Computed values

| formula | symmetry | system | method | remark | result | lab value |
|---|---|---|---|---|---|---|
| triclinic CaGa2SiO6 | P-1 | - | r²SCAN | - | electron effective mass for density of states calculations 0.40 m₀; effective electron mass mn* in the direction of lowest mass 0.36 m₀; largest principal value of the conduction-band effective mass tensor 0.43 m₀; energy separation to the next conduction band at the CBM 3.06 eV; density of states effective mass of holes mdh 5.62 m₀; lowest hole effective mass in any crystal direction 2.64 m₀ | - |
| Ba3Sc2Cr2As2O5 | I4/mmm | - | r²SCAN | - | maximum local magnetic moment 3.19 μ_B; Js 0.00 T; magnitude of the spin polarisation P at the Fermi energy 0.0 %; energy by which FM order is favored over the best competing order -82 meV per magnetic atom | - |
| LaNiPt4 | P-6m2 | - | r²SCAN | - | volume 18 Å^3/atom | - |
| orthorhombic PtPdSi2 | Pmn21 | - | RPBE | doubtful: it includes the strain energy of another functional's geometry | formation energy from the elements -0.5 eV/atom | - |
| monoclinic ordered In0.75Ga0.25N | Cm | - | r²SCAN | - | ρ_calc 6.74 g/cm³; cohesion energy 3.84 eV/atom | - |
| tetragonal HgSO4 | P-42c | - | HSE06+D3 | - | formation energy from the elements -1.0 eV/atom | HgSO4 (Pmn21): formation enthalpy = -707.4 kJ/mol (powder, standard thermochemical table) |
| monoclinic AuAt2Cl | Cm | - | r2SCAN+rVV10 | - | formation energy from the elements -0.1 eV/atom | - |
| tetragonal ordered Ba0.5Sr0.5HfO3 | P4/mmm | - | r²SCAN | - | computed energy gap 4.2 eV | - |
| hexagonal UAuGe | P63/mmc | - | r²SCAN | - | maximum local magnetic moment 2.56 μ_B; Js 0.00 T; magnitude of the spin polarisation P at the Fermi energy 0.0 %; energy by which FM order is favored over the best competing order -35 meV per magnetic atom | - |
| rhombohedral LiCu3O2 | R-3m | - | HSE06 | - | energy above the lowest-energy combination of other phases 51 meV per atom | - |
| monoclinic K2YScO4 | C2/m | - | r²SCAN | - | electronic contribution to the dielectric constant 3.48; lowest optical phonon frequency at Γ 115 1/cm; frequency of the highest optical mode at the Γ point (LO–TO splitting included) 584 1/cm; frequency of the softest polar mode 166 1/cm; static birefringence 1.96 | - |
| B3 ZnO | - | - | PBE | - | energy difference ΔE with respect to the wurtzite phase 7.07 meV per atom | - |
| tetragonal ordered AlP0.5As0.5 | P-4m2 | +4.5% biaxial strain in the (001) plane | HSEsol | - | computed energy gap 1.6 eV | - |
| hexagonal NiTe | P63/mmc | on the lattice of PdTe | PBEsol | - | electronic density of states near the Fermi level (within about 0.2 eV) 0.749 states/eV per atom; mean Fermi speed 4.224 10⁵ m/s; shear modulus (VRH average) 13.35 GPa; Young's modulus E in the Hill approximation 36.42 GPa; elastic tensor component C11 75.16 GPa; elastic tensor component C12 47.32 GPa | - |
| rhombohedral NaNi2S3 | R-3m | - | r²SCAN | - | volume 18 Å^3/atom | - |
| Be4P6N12S | P1 | - | r²SCAN | - | compression modulus 129 GPa | - |